{"compound": "orthorhombic La12GeSi5", "space_group": "Immm", "method": "r2SCAN", "Neel temperature [K]": 39, "mean field temperature [K]": 51, "Curie Weiss temperature [K]": -10, "magnon bandwidth [meV]": 58}
{"compound": "orthorhombic Gd3GaO6", "space_group": "Cmc21", "method": "r2SCAN, quasi-harmonic to first order", "mean linear thermal expansion at 300 K by r2SCAN [10⁻⁶/K]": 8.6, "mean linear thermal expansion from 300 to 1000 K by r2SCAN [10⁻⁶/K]": 9.7, "mean Grüneisen parameter at 300 K by r2SCAN": 1.51, "thermal pressure coefficient at 300 K by r2SCAN [MPa/K]": 3.63, "experiment": "linear thermal expansion coefficient 9.76 10⁻⁶/K (polycrystal, 298 to 1273 K, high-temperature X-ray diffraction)"}